DFT results

- sulvanite-type Cu₃NbS₄: r2SCAN0 formation energy -0.82 eV/atom
- Al₃InPAsSb₂ (Cm): PBEsol formation energy -0.19 eV/atom
- LaCeVN₄ (lanthanum cerium vanadium nitride) (Cmcm): r2SCAN formation energy -1.46 eV/atom
- CsTmCdTe₃ (cesium thulium cadmium telluride) (Cmcm): r2SCAN+D3 formation energy -1.28 eV/atom
- CuCrO₂ (copper chromium oxide) (R3̄m): r2SCAN+rVV10 formation energy -1.79 eV/atom; vs experiment: formation enthalpy -670.8 kJ/mol, or -1.738 eV/atom (delafossite 3R, powder, 298 K, third-law analysis of literature emf data with measured heat capacity)
- Au₂HgSiS₄ (I4̄2m): HSE06 formation energy -0.24 eV/atom
- Y₆TeO₁₂ (R3̄): r2SCAN formation energy -3.40 eV/atom
- ordered Ta₁.₅Nb₀.₅C (Pm): PET-OMAD-S (machine-learned potential) formation energy -0.63 eV/atom
- Na₂Sr₄N (sodium strontium nitride) (I4₁/amd): r2SCAN formation energy -0.25 eV/atom
- CoIr₃Si₂ (cobalt iridium silicide) (Pmc2₁): r2SCAN formation energy -0.46 eV/atom
- Zr5BN4 (I4/m): r2SCAN formation energy -1.72 eV/atom
- MgCdS2 (R3m): r2SCAN formation energy -1.22 eV/atom